[HSE06] SrZn2N2 [#164]: calculated Eg (direct) = 1.72 eV [expt.: band gap 1.6 eV (powder)]
[PBEsol] cubic Mg2Ge, at 1.5 GPa: modulus of rigidity (Hill average) = 45.26 GPa, polycrystalline Young's modulus (Hill) = 108.0 GPa, elastic modulus C11 = 120.1 GPa, elastic modulus C12 = 28.02 GPa, elastic modulus C44 = 44.75 GPa, polycrystalline Poisson's ratio ν (Hill average) = 0.193 [expt.: Mg2Ge (Fm-3m) at ambient pressure: shear modulus 46.9 GPa (single crystal, isotropic average of measured single-crystal elastic constants), C11 117.9 GPa, C12 23 GPa, C44 47 GPa (single crystal, 298 K, adiabatic)]
[PET-OMAD-S (machine-learned potential)] CuRhO2 [#12]: bulk modulus K = 178 GPa
[r2SCAN+rVV10] Rb3BeCl5 [Fm-3m]: V/N = 33.1 Å^3/atom
[PET-OMat-S (machine-learned potential)] SiC [#187]: E_form = 1.05 eV per atom [expt.: SiC (3C, F-43m): formation enthalpy -62.7 kJ/mol (298 K)]
[PBEsol] LaPt5 [P6/mmm]: phonon-limited basal-plane resistivity at 300 K = 29.75 μΩ cm, phonon contribution to the c-axis resistivity at 300 K = 13.79 μΩ cm, electron-phonon mass enhancement parameter λ = 0.429, 300 K electron mean free path = 5.226 nm
[PBEsol+DMFT at 600 K with a fixed double counting] K2Ti2Sb2O [I4/mmm], double counting: fixed, kelvin: 600: magnetic-ion share of the DMFT DOS at the gap edge where that share is smaller (0 if gapless or if a wide band sets the gap) = 0.0 %
[HSE06] KCuZnTe2 [#119]: calculated energy gap = 1.96 eV
[optB88-vdW] half-Heusler TiPdGe: wavenumber of the lowest-lying optical phonon at the Brillouin zone centre (negative if imaginary) = 196.3 1/cm
[PBEsol] InAuPdCu [#156]: wavenumber of the lowest-lying optical phonon at the Brillouin zone centre (negative if imaginary) = 103.2 1/cm
[r2SCAN] Pr2FeCrO6 [#14] (remark: 4f moments left out): highest magnetic moment on any atom = 3.86 μ_B, spontaneous magnetization = 0.20 T, ferromagnetic stabilization energy relative to the lowest competing magnetic order = -57 meV per magnetic atom
[r2SCAN+U] KCo4(PO4)3 [#58]: crystal density = 3.78 g/cc, formation energy ΔEcp relative to the most competing phases = 2 meV/atom
[PBEsol] cubic ReO3 [Pm-3m]: smallest principal value of the phonon-limited resistivity tensor at 300 K = 5.23 μΩ cm, maximum-to-minimum directional resistivity ratio = 1.00, ρph(77 K) from Ziman's resistivity formula = 0.29 μΩ cm, phonon-limited (1/ρ)(dρ/dT) at T = 300 K = 0.555 % per K, Drude scattering time τ at 300 K = 27.5 fs, plasma frequency (PBEsol) = 5.83 eV [expt.: plasma energy 5.5 eV (by Drude analysis of optical data, on a bulk sample)]
[PBEsol] Ge6STe5 [P1], C substituting for Ge (site 4 of 6), 1 in 12: calculated ε(lowest unoccupied) − ε(highest occupied) = 0.142 eV
[the learned potential PET-MAD, at its own relaxed structure and not DFT's] Nb6GaTe [#200]: equilibrium volume predicted by a machine-learned interatomic potential = 17.79 Å^3/atom, formation energy ΔEf with structures relaxed and evaluated by a machine-learned interatomic potential = -0.280 eV per atom, formation energy with respect to competing phases, with relaxations and energies from the same ML interatomic potential = -5 meV/atom
[r2SCAN] Li2SiO3 (110) surface [#36], 13.7 Å film: surface energy per unit area = 1.70 J/m^2